First-principles data

Li$_2$SiS$_3$ (Cmc2$_1$) by r2SCAN+D3(BJ) => mean atomic volume 19.1 Å³ per atom
Y$_6$ZnSi$_2$S$_{14}$ (P3) by r²SCAN => ab-plane hole mass 3.7 mₑ, m*$_h$,∥c 6.2 mₑ
Cu$_4$InB$_6$Se$_6$ (R$\bar{3}$), temperature: 300 by Boltzmann equation in the hybrid HSE06 => HSE06-BTE average phonon linewidth normalized by frequency at 300 K 5.59 %
Ba5Nb2O9(O2) (C2/c), holes by HSE06 + spin-orbit coupling => thermoelectric power at 900 K and a carrier density of 1e+18 cm⁻³ 726 μV K⁻¹, thermoelectric power at 900 K and a carrier density of 1e+19 cm⁻³ 528 μV K⁻¹, thermoelectric power at 900 K and a carrier density of 1e+20 cm⁻³ 328 μV K⁻¹, thermoelectric power at 900 K and a carrier density of 1e+21 cm⁻³ 122 μV K⁻¹
Tl2Sr(SeO4)2 (R-3m) by r²SCAN => Pugh's ratio B/G 4.14, longitudinal speed of sound 2.83 km/s, shear sound velocity 1.21 km/s, mean sound speed 1.36 km/s, Debye characteristic temperature 160 K, theoretical minimum κ$_L$ 0.45 W m⁻¹ K⁻¹
rhombohedral calcium cyanamide (01$\bar{1}$2)/antifluorite magnesium silicide (110) interface by r2SCAN+rVV10 with HSE06 band edges => ΔE$_v$ (CaCN$_2$ relative to Mg$_2$Si) -2.12 eV, ΔE$_c$ (CaCN$_2$ relative to Mg$_2$Si) 2.20 eV
CaCoRuP$_2$ (I$\bar{4}$m2) by r²SCAN => Bader partial charge averaged over Ca sites 1.44 e, Bader partial charge averaged over Co sites 0.11 e, Bader partial charge averaged over Ru sites -0.21 e, Bader partial charge averaged over P sites -0.67 e
Y$_2$ScGaN$_4$ (C2/m), (010) surface, 4.9 Å slab by MACE-MPA-0+D3(BJ) (machine-learned potential) => E$_{surf}$ 2.57 J m⁻²
2H-tungsten disulfide, -1% strain applied along the [1$\bar{1}$00] axis by GFN1-xTB (tight binding) (remark: doubtful: it relaxed to a cell whose proportions differ from the given one's by over 8%) => calculated bandgap energy 1.85 eV; vs observed: unstrained WS2 (2H, P63/mmc): band gap 1.35 eV
Pd$_3$ZnSb (P2$_1$/m) by r²SCAN => Im ε$_{inter}$ at ħω = 0.5 eV 66, Im ε$_{inter}$ at ħω = 0.75 eV 35, Im ε$_{inter}$ at ħω = 1 eV 19, Im ε$_{inter}$ at ħω = 1.25 eV 18, Im ε$_{inter}$ at ħω = 1.5 eV 18, Im ε$_{inter}$ at ħω = 2 eV 14
Rh$_2$IrSe$_6$ (C2/m) by r²SCAN => bare plasma frequency ω$_{pl}$ 1.93 eV, rms Fermi velocity ⟨v_F²⟩^(1/2) 3.66 ×10⁵ m/s, ρ$_0$ × λ 51.1 ×10⁻¹⁶ Ω m², min. plasma freq. 1.16 eV, highest plasma frequency ω$_p$ in any direction 2.36 eV, ρ$_{0λ}$ along the best axis 34.7 ×10⁻¹⁶ Ω m²
Zr$_2$Pd$_2$GaBi (I$\bar{4}$2d) by r2SCAN shifted to the HSE06 gap + spin-orbit coupling => long-wavelength refractive index 4.48, high-frequency dielectric constant 20.1, n at 589 nm 5.21, Δn (long-wavelength limit) 0.019, birefringence value (Δn) at λ = 589 nm 0.433, absorption threshold for vertical transitions at α = 1 μm⁻¹ 1.00 eV
LaSiP$_3$ (P2$_1$/c) by r2SCAN + spin-orbit coupling (remark: The undoped crystal's own electrons and holes change the coefficient by 10 μV/K or more up to 10¹⁸ per cm³ at 900 K, and the second set's often at heavier doping and lower temperature too. Those values hang on the gap, and on giving electrons and holes the same relaxation time. r2SCAN usually makes a gap too narrow. HSE06 gives these bands a gap of 1.27 eV) => Seebeck coefficient α (undoped, direction of maximum σ, T = 600 K) 170 μV K⁻¹, intrinsic Seebeck coefficient along the second most conductive axis at 600 K -390 μV K⁻¹, intrinsic Seebeck coefficient along the second most conductive axis at 900 K -212 μV K⁻¹, Seebeck coeff. (intrinsic, 3rd most conductive direction, 600 K) -733 μV K⁻¹, Seebeck coeff. (intrinsic, 3rd most conductive direction, 900 K) -471 μV K⁻¹
CdSnSb$_2$ (I$\bar{4}$2d) by r2SCAN+rVV10 => L* 68, CIELAB a* (+ red, − green) 1, CIELAB yellow-blue coordinate b* -5, CIELAB chroma C* 5
Zr$_2$Pt$_2$GaBi (I$\bar{4}$2d) by r2SCAN + spin-orbit coupling => valence-band spin-splitting energy 0.00 meV, valence-band spin-splitting constant 0.05 eV Å, SOC-induced conduction-band spin splitting 61 meV, spin-splitting strength α in the conduction band 0.53 eV Å
CsLi$_3$Pb$_4$Cl$_{12}$ (Im$\bar{3}$) by r2SCAN+rVV10 => Cs 5p orbital occupancy per atom 6.0, occupied Cs 5p band center relative to the valence band maximum -7.49 eV, Pb 6s orbital occupancy per atom 2.0, occupied Pb 6s band center relative to the valence band maximum -6.44 eV, Pb 6p orbital occupancy per atom 1.3, Cl 3p orbital occupancy per atom 5.6